Calculated properties

Crystal, Space group, Theory, Bulk modulus [GPa], experimental value
Ga2SnI6, R3, SevenNet-0+D3(BJ) (machine-learned potential), 14, -
Ti7AlN2, Fm-3m, LDA, 185, -
In7SnO12, Pa-3, r2SCAN, 163, -
Ca3Pd2Ag, P4/mmm, r2SCAN, 53, -
BaMg11Ag, C2/m, r2SCAN, 37, -
KLaGeF6, P3, PET-MAD-S 1.6 (machine-learned potential), 42, -
LaNiRhSbAs, P4/nmm, r2SCAN, 118, -
calcite-type ScBO3, R-3c, r2SCAN, 176, bulk modulus 166 GPa (synchrotron powder XRD in a diamond anvil cell at room temperature)